Calculated properties

Ag2CdGeTe4 in #82 was studied in HSE06 with spin–orbit coupling, where its undoped carriers of each sign (600 K) equals 2.9e+16 per cm³ and its undoped carriers of each sign (900 K) equals 6.2e+17 per cm³.
Within GGA-PBEsol, K2MgCdAs2 in #115 is found to have a lowest optical phonon at the zone centre (negative if imaginary) of 84.93 cm⁻¹.
Within r2SCAN+U+rVV10, NaLiFeI5 in #15 is found to have a nearest neighbours (Fe–I) of 2.55 Å, a nearest neighbours (Li–I) of 2.73 Å and a nearest neighbours (Na–I) of 3.07 Å.
Within HSE, LaYInCd in #216 is found to have a lowest optical phonon at the zone centre (negative if imaginary) of 90.57 cm⁻¹.
Sr2GaAsTe5 in Cmc21 was studied in r2SCAN+rVV10, where its volume equals 31.6 Å³/atom.
Within r2SCAN+U+rVV10, CrH2F2 in #12 is found to have a mean electron mass of 9.00 m_e.
Within r2SCAN+rVV10, MgTe in #164 is found to have an energy of formation of -0.96 eV/atom. Measurements on MgTe (wurtzite, P63mc) find a formation enthalpy of -209.3 kJ/mol (298 K).
CsCdYF6 in #149 was studied in PET-MAD-S 1.6 (machine-learned potential), where its lowest optical phonon at the zone centre (negative if imaginary) equals 57.54 cm⁻¹.
Zr2Al3 in #43 was studied in r²SCAN, where its interband ε2 (0.5 eV) equals 44, its interband ε2 (0.75 eV) equals 25, its interband ε2 (1 eV) equals 27, its interband ε2 (1.25 eV) equals 26, its interband ε2 (1.5 eV) equals 25 and its interband ε2 (2 eV) equals 20.
Within r2SCAN with HSE06 band edges, substitutional N on the O site (N_O) in Lu2Si2O7 in #12 (Wyckoff site 2c, atomic coordinates 0, 0, 0.5) is found to have a unpaired electrons (charge +1) of 2, a unpaired electrons (charge 0) of 1 and a unpaired electrons (charge -1) of 0.00.
Within DFT-LDA, BaCu2Sb2 in #129 is found to have a calculated band gap of 0.00 eV.
Within r²SCAN, MgCdO2 in #160 is found to have an elastic constant (C11) of 155 GPa, an elastic constant (C12) of 79.4 GPa, an elastic constant (C13) of 81.5 GPa, an elastic constant (C33) of 220 GPa, an elastic constant (C44) of 22.6 GPa and an elastic constant (C14) of -15.2 GPa.
Free carriers (electrons) in La2NSeF in #12 was studied in HSE06 with spin–orbit coupling, where its Seebeck coefficient at 300 K (doping 1e+18 per cm³) equals -520 μV/K, its Seebeck coefficient at 300 K (doping 1e+19 per cm³) equals -326 μV/K, its Seebeck coefficient at 300 K (doping 1e+20 per cm³) equals -159 μV/K and its Seebeck coefficient at 300 K (doping 1e+21 per cm³) equals -61 μV/K.
Within r2SCAN and r2SCAN+rVV10, γ-GaSe in #160 is found to have a largest Pockels coefficient of 2.14 pm/V, a largest n3r of 43.2 pm/V and a largest n3r over the permittivity along the field of 4.20 pm/V.
Within r²SCAN, Ca3Cu4Al2 in C2/m is found to have a states at the Fermi level of 0.48 per eV per atom.
Within r2SCAN+rVV10, beta-PbO in Pbcm is found to have a percent change of axes for 1 percent of volume (a) of 0.58, a percent change of axes for 1 percent of volume (b) of 0.38 and a percent change of axes for 1 percent of volume (c) of 0.04.
TiTa3N6 in #8 was studied in r²SCAN, where its energy of formation equals -1.35 eV/atom.
Al4NP2Sb in #115 was studied in GGA-PBEsol, where its volume equals 18.9 Å³/atom.
Within r²SCAN, SmHoO2Se in #11 is found to have a volume of 19.1 Å³/atom.
CaYCu10 in #47 was studied in r²SCAN, where its interband ε2 (0.5 eV) equals 75, its interband ε2 (0.75 eV) equals 49, its interband ε2 (1 eV) equals 29, its interband ε2 (1.25 eV) equals 18, its interband ε2 (1.5 eV) equals 11 and its interband ε2 (2 eV) equals 9.1.
Within r²SCAN, LiNb3Cl8 in #64 is found to have an electron mass (along a) of 14 m_e, an electron mass (along c) of 21 m_e and an electron mass (along b) of 28 m_e.
Mo5TcGe6Si6 in P2/c was studied in r²SCAN, where its volume equals 14.9 Å³/atom.
Ba5In4Te4S7 in #44 was studied in r2SCAN with spin–orbit coupling, where its undoped Seebeck coefficient with scattering by density of states (900 K) equals -808 μV/K.
Na5TiCl8 in Cmmm was studied in HSE, where its sizes of the largest moments within atomic spheres (Ti) equals 0.83 μB.
Within r²SCAN, PbYb2AlF9 in #2 is found to have a states at Fermi level with spin-orbit coupling of 1.02 per eV per atom.
RbMo3Se3 in #176 was studied in r²SCAN, where its bulk over shear modulus equals 1.76, its longitudinal sound speed equals 3.16 km/s, its transverse sound speed equals 1.80 km/s, its mean sound speed equals 2.00 km/s, its Debye temperature equals 205 K and its minimum lattice thermal conductivity equals 0.44 W/(m K).
TaW8Mo3 in C2/m was studied in r²SCAN, where its plasma frequency equals 6.57 eV, its rms Fermi velocity equals 8.30 ×10⁵ m/s, its resistivity times mean free path equals 9.99 ×10⁻¹⁶ Ω m², its lowest plasma frequency equals 6.47 eV, its highest plasma frequency equals 6.72 eV and its resistivity times mean free path along best axis equals 9.43 ×10⁻¹⁶ Ω m².
K3Ba2UTe6 in #12 was studied in r2SCAN+rVV10 shifted to the HSE06 gap, where its refractive index at 589 nm (along b) equals 2.45, its refractive index at 589 nm (at 33° from c) equals 2.41 and its refractive index at 589 nm (at 13° from a) equals 2.64.
NaLiCeSe3 in #11 was studied in HSE, where its calculated band gap equals 1.68 eV.
BiCuOSe in #129 was studied in revPBE, where its longitudinal speed of sound equals 3.52 km/s, its transverse speed of sound equals 1.76 km/s and its Debye temperature equals 220 K. In the lab, BiCuOSe (P4/nmm) shows a longitudinal speed of sound of 3.29 km/s (polycrystal, 295 K, ultrasonic pulse-echo), a transverse speed of sound of 1.9 km/s (polycrystal, 295 K, ultrasonic pulse-echo) and a Debye temperature of 243 K (298 K, from elastic constants).
Within vdW-DF-cx, GaNb4S8 in #216 is found to have a net moment of 0.00 μB/atom.
Within r²SCAN, Gd3BiRh4O14 in #166 is found to have a states at the Fermi level of 0.20 per eV per atom.